formula & symmetry & case & method & remark & result & experiment \\
\hline
RbCl3 & Pnma & - & r2SCAN+rVV10 & - & ratio of bulk modulus to shear modulus 2.67; longitudinal sound velocity v_L 2.91 km s⁻¹; transverse acoustic velocity 1.45 km s⁻¹; Debye velocity 1.63 km s⁻¹; Debye temperature θ_D 158 K; minimal lattice thermal conductivity (k_min) 0.34 W m⁻¹ K⁻¹ & - \\
FeB-type PtY & - & - & vdW-DF-cx & - & formation energy -1.3 eV per atom & formation enthalpy -208 kJ/mol (powder, direct synthesis calorimetry at 1473 K) \\
MoCdTlF6 & P-31c & - & r2SCAN+U shifted to the HSE06 gap & - & n_o(589 nm) 1.66; refractive index for 589 nm light polarised parallel to the c-axis 1.63 & - \\
ZrOTe & P4/nmm & - & r2SCAN and r2SCAN+rVV10 & - & electronic dielectric constant 10.6; ionic part of the relative permittivity 9.08; refraction index 3.26; birefringence magnitude 0.777; normal-incidence reflectivity from ε_∞ 0.281; α_el 10.9 Å³ per formula unit & - \\
Ga4AlP5 & I-4 & - & PET-OMAD-S (machine-learned potential) & - & formation energy -0.4 eV per atom & - \\
Si20.3Al9.2B6.9Zr1.9O48.1N13.6 glass & - & - & r2SCAN+rVV10 & a learned potential made the glass & longitudinal sound velocity 6.40 km s⁻¹; shear wave velocity 3.75 km s⁻¹ & - \\
CsHoMnCl6 & P312 & - & r2SCAN+U+rVV10 & - & mean atoms-in-molecules (AIM) basin volume for Cs 39.1 Å³; mean atoms-in-molecules (AIM) basin volume for Ho 14.6 Å³; mean atoms-in-molecules (AIM) basin volume for Mn 11.3 Å³; mean atoms-in-molecules (AIM) basin volume for Cl 33.5 Å³ & - \\
Bi2RhTi4 & I4/mcm & - & DFT-r2SCAN & - & formation energy -0.4 eV per atom & - \\
CuAlS2O8 & C2/m & conduction electrons & r2SCAN with spin–orbit coupling & - & S (600 K, doping 1e+18 cm⁻³) -528 μV K⁻¹; S (600 K, doping 1e+19 cm⁻³) -332 μV K⁻¹; S (600 K, doping 1e+20 cm⁻³) -150 μV K⁻¹; S (600 K, doping 1e+21 cm⁻³) -38 μV K⁻¹ & - \\
CoLaSeO6 & P312 & - & r2SCAN and r2SCAN+U & - & maximum Pockels coefficient r_max 0.93 pm/V; (n³r)_max 10.3 pm/V; maximum n³r/ε with ε along the applied field 0.69 pm/V & - \\
SnRuS & P21/c & - & DFT-r2SCAN & - & DOS(E_F) 0.42 per eV per atom & - \\
Al8ScY3 & P3m1 & - & DFT-r2SCAN & - & reflectance at a wavelength of 450 nm 56 %; reflectance at a wavelength of 550 nm 56 %; reflectance at a wavelength of 633 nm 57 %; reflectance at a wavelength of 650 nm 56 % & - \\
NiCuF5 & Immm & - & r2SCAN+U & - & E_hull 76 meV per atom; density 4.30 g/cm³ & - \\
Pd2MgCa2 & P4/mbm & - & DFT-r2SCAN & - & atomic volume 23 Å^3/atom & - \\
Ga2Ir7Y3 & R-3m & - & DFT-r2SCAN & - & Y 4d orbital occupancy per atom 2.1; occupied Y 4d band centre relative to E_F -2.86 eV; Ir 5d orbital occupancy per atom 7.9; occupied Ir 5d band centre relative to E_F -3.08 eV; Ga 4s orbital occupancy per atom 1.1; occupied Ga 4s band centre relative to E_F -7.52 eV & - \\
NaCsPH & P3m1 & - & DFT-PBEsol & - & atomic volume 26 Å^3/atom & - \\